Calculated properties

According to HSE06, MgCo5P8O28 (#2) has a theoretical band gap of 0.4 eV.
At the HSE06 level, PbNd2O (#129) (remark: 4f levels left out) shows a theoretical band gap of 0.0 eV.
At the HSE06 level, Cd3HgSe4 (#215) shows a theoretical band gap of 1.1 eV.
According to HSE06, NbLiKBr6 (#15) has a theoretical band gap of 1.5 eV.
At the HSE06 level, CuCaOS (#186) shows a theoretical band gap of 0.0 eV.
At the HSE06 level, PbRbCsBr4 (#107) shows a theoretical band gap of 2.8 eV.
According to HSE06, Hg2F5 (#2) has a theoretical band gap of 1.6 eV.
According to HSE06, SnMgSe2 (#166) has a theoretical band gap of 0.8 eV.
At the HSE06 level, YLa5N4 (#12) shows a theoretical band gap of 0.0 eV.
At the HSE06 level, V6ON5 (#139) shows a theoretical band gap of 0.0 eV.
At the HSE06 level, C10H8CdN6Se2 (#14) shows a theoretical band gap of 3.6 eV.
At the GW (G₀W₀@r²SCAN) level, Ca3SiN3 (R-3) shows a theoretical band gap of 1.4 eV.
According to HSE06, a thin (010)-oriented layer of Tl2Se5 (thickness of about 12 Å, with substitution of the outermost Se by Te) has a theoretical band gap of 0.7 eV.
At the HSE06 level, Hf2BiPrO7 (#4) (remark: 4f levels left out) shows a theoretical band gap of 4.6 eV.
At the PBEsol level, ZnCdMgTe2Se (#5) shows a theoretical band gap of 1.2 eV.
According to HSE06, Pb2Hf (#129) (cell parameters taken from HfSb2) has a theoretical band gap of 0.0 eV.
According to HSE06, ScAs3O9 (#9) has a theoretical band gap of 5.4 eV.
According to PBEsol, Sc2BiTe (Pbcm) has a theoretical band gap of 0.0 eV.
At the HSE06 level, Au4Pt (#87) (-0.75% (100) biaxial strain) shows a theoretical band gap of 0.0 eV.
At the MS2 level, ScSrS2 (#74) (C2/m-ordered) shows a theoretical band gap of 0.0 eV.
At the OFR2 level, BaS3 (#41) (under uniaxial strain of -1.2% in the [010] direction) shows a theoretical band gap of 1.2 eV. Experiment gives BaS3 (P-421m) a band gap of 2.51 eV (nanostructure, diffuse reflectance).
At the r2SCAN level, ZrCu2O4 (#74) shows a theoretical band gap of 0.0 eV.
According to GW (G₀W₀@r²SCAN), NiCa2N2 (#139) has a theoretical band gap of 1.8 eV.
According to HSE06, MoSrF5 (#15) has a theoretical band gap of 3.9 eV.